formula & space group & functional & remark & result & measured \\
\hline
monoclinic Cr$_{4}$Se$_{3}$S & P2, monoclinic & r2SCAN meta-GGA & - & largest atomic moment 3.40 μB; magnetisation 0.00 T; lead of parallel spins over the best other order -19 meV per magnetic atom & - \\
tetragonal ThMnAsN & P4/nmm, tetragonal & r²SCAN+rVV10 & - & largest atomic moment 3.86 μB; magnetisation 0.00 T; lead of parallel spins over the best other order -480 meV per magnetic atom & - \\
rhombohedral AuCrSe$_{2}$ & R$\bar{3}$m, rhombohedral & r²SCAN+rVV10 & - & largest atomic moment 2.86 μB; magnetisation 0.00 T; lead of parallel spins over the best other order -4.1 meV per magnetic atom & - \\
monoclinic LiPr$_{2}$RuO$_{6}$ & P2$_{1}$/c, monoclinic & r2SCAN meta-GGA & 4f moments left out & largest atomic moment 1.56 μB; magnetisation 0.00 T; lead of parallel spins over the best other order -17 meV per magnetic atom & - \\
monoclinic LiCr$_{2}$O$_{4}$ & C2/c, monoclinic & r²SCAN+U & - & largest atomic moment 2.34 μB; magnetisation 0.00 T; lead of parallel spins over the best other order -6 meV per magnetic atom & - \\
orthorhombic RbNi$_{3}$O$_{6}$ & Cmcm, orthorhombic & r²SCAN+rVV10 & the magnetic order is undecided & largest atomic moment 0.80 μB; magnetisation 0.00 T; lead of parallel spins over the best other order -1 meV per magnetic atom & - \\
tetragonal CaMn$_{4}$O$_{5}$ & I4/m, tetragonal & r²SCAN+U & - & largest atomic moment 4.20 μB; magnetisation 0.00 T; lead of parallel spins over the best other order -50 meV per magnetic atom & - \\
tetragonal GdCoIn$_{5}$ & P4/mmm, tetragonal & r2SCAN meta-GGA & - & largest atomic moment 7.18 μB; magnetisation 0.00 T; size of the spin polarisation at Fermi level 0.0 %; lead of parallel spins over the best other order -22 meV per magnetic atom & - \\
cubic CoTaF$_{6}$ & Fm$\bar{3}$m, cubic & r²SCAN+U & - & largest atomic moment 1.95 μB; magnetisation 0.00 T; lead of parallel spins over the best other order -1 meV per magnetic atom & - \\
PbMnO(BO3) & Pnma & r2SCAN meta-GGA & - & largest atomic moment 3.25 μB; magnetisation 0.54 T; lead of parallel spins over the best other order 3 meV per magnetic atom & - \\
monoclinic Eu(OH)$_{3}$ & P2$_{1}$/m, monoclinic & r²SCAN+rVV10 & - & largest atomic moment 5.95 μB; magnetisation 0.00 T; lead of parallel spins over the best other order -2 meV per magnetic atom & - \\
hexagonal Zr$_{2}$Cu$_{3}$Al & P6$_{3}$/mmc, hexagonal & r2SCAN meta-GGA & - & largest atomic moment 0.64 μB; magnetisation 0.29 T; size of the spin polarisation at Fermi level 26 %; lead of parallel spins over the best other order 40 meV per magnetic atom & - \\
hexagonal NaMnBi & P6$_{3}$mc, hexagonal & r²SCAN+rVV10 & - & largest atomic moment 4.39 μB; magnetisation 0.00 T; lead of parallel spins over the best other order -64.9 meV per magnetic atom & NaMnBi (PbFCl type, P4/nmm): ordered moment 4.58 μB (for Mn, extrapolated to 0 K) \\
hexagonal TlVF$_{3}$ & P6$_{3}$/mmc, hexagonal & r²SCAN+U & - & largest atomic moment 2.20 μB; magnetisation 0.00 T; lead of parallel spins over the best other order -105 meV per magnetic atom & - \\
NaFeF3 & Pnma & r²SCAN+U & - & largest atomic moment 3.44 μB; magnetisation 0.00 T; lead of parallel spins over the best other order -25 meV per magnetic atom & ordered moment 4.246 μB (for Fe, 2 K, neutron powder diffraction) \\
CoFe2CrO6 & R3 & HSE06 hybrid DFT & - & largest atomic moment 3.95 μB; magnetisation 0.85 T; lead of parallel spins over the best other order -85 meV per magnetic atom & - \\